Computed values

r2SCAN run on cubic SnAuPdSc (F-43m), 119Sn nuclear gamma resonance (NGR) spectrum finished: Sn IS vs. CaSnO3 or SnO2 = 1.55 mm/s, Sn quadrupole splitting = 0.00 mm/s
r2SCAN run on tetragonal IrLaGeN (P4/nmm) finished: La-5d N(EF) per eV per La atom = 0.32, La-4f N(EF) per eV per La atom = 0.066, Ir-5d N(EF) per eV per Ir atom = 0.32, Ge-4s N(EF) per eV per Ge atom = 0.040, Ge-4p N(EF) per eV per Ge atom = 0.15, N-2p N(EF) per eV per N atom = 0.12
r2SCAN run on rhombohedral Ni9MnVNb (R3m) finished: Nb-4d N(EF) per eV per Nb atom = 0.27, V-3d N(EF) per eV per V atom = 1.16, Mn-3d N(EF) per eV per Mn atom = 0.13, Ni-3d N(EF) per eV per Ni atom = 0.27
r2SCAN run on Zr4C3 (C2/m) finished: free-carrier plasma frequency = 3.3 eV, Fermi-surface rms of the electron group velocity = 0.44 ×10⁶ m/s, ħω_ln = 34 meV, Allen–Dynes root-mean-square phonon frequency ω2 = 43 meV, λ⟨ω²⟩ = 590 meV², λ-weighted median phonon energy = 30 meV
r²SCAN+U, with HSE06's ε∞ run on rhombohedral FeNi2SbO6 (R3) finished: highest optical phonon frequency for q → 0 including the nonanalytic term = 713 1/cm
r²SCAN+rVV10 run on 1T-vanadium disulfide finished: net magnetization = 0.33 μ_B/atom
r2SCAN run on monoclinic Cu2PuO10P2 (C2/m) finished: theoretical bandgap energy = 1.54 eV
r²SCAN+rVV10 run on ruthenium dioxide (100) (rutile structure) covered by aluminum(001) finished: interfacial distance = 0.23 Å
r²SCAN+rVV10 run on triclinic Tl3SiTe3(111) surface (P-1) finished: surface energy σ = 0.34 J/m^2
r²SCAN+rVV10 with HSE06 band edges run on tetragonal ordered Mg0.2Cd0.8Te (I-4m2), Te-on-Cd antisite (Te_Cd), Wyck. 4e, frac. coords [0, 0, 0.4] (remark: further charges may be stable) finished: transition level ε(+1/+2) measured from the VBM = 0.20 eV, transition level ε(+1/+2) measured down from the CBM = 1.66 eV, transition level ε(0/+1) measured from the VBM = 0.49 eV, donor ionization energy (0/+1) = 1.37 eV, transition level ε(-2/0) measured from the VBM = 1.37 eV, transition level ε(-2/0) measured down from the CBM = 0.49 eV
HSE06 run on orthorhombic tin selenide (Pnma) finished: theoretical bandgap energy = 0.36 eV; vs experimental value: band gap 0.88 eV (polycrystal, 95% dense, UV-Vis-NIR reflectance)
r²SCAN+rVV10 run on trigonal Bi2RbCs2Cl9 (P321) finished: magnitude of e²qQ/h at the Rb site = 1.59 MHz, maximum rubidium nuclear quadrupole resonance (NQR) frequency = 0.796 MHz, zz component of the Bi electric-field-gradient tensor in its principal axis system = -4.27 ×10²¹ V/m², EFG asymmetry parameter η at the Bi site = 0.00, magnitude of e²qQ/h at the Bi site = 43.5 MHz, maximum bismuth nuclear quadrupole resonance (NQR) frequency = 7.26 MHz
r2SCAN run on α-ruthenium tetraphosphide (remark: without LO-TO splitting) finished: highest phonon wavenumber at q = 0 (without LO–TO splitting) = 523 1/cm
r²SCAN+rVV10 run on triclinic PtSeBr2 (P-1) finished: theoretical minimum direct band gap = 1.33 eV, theoretical Eg^SOC = 1.18 eV
r²SCAN+rVV10 run on triclinic ordered AgMg2.5Cd1.5I9(011) surface (P1) finished: surface energy σ = 0.20 J/m^2
r²SCAN+rVV10 run on monoclinic Ag2BaSiTeSe3 (Cm) finished: cell volume per atom = 27.1 Å³/atom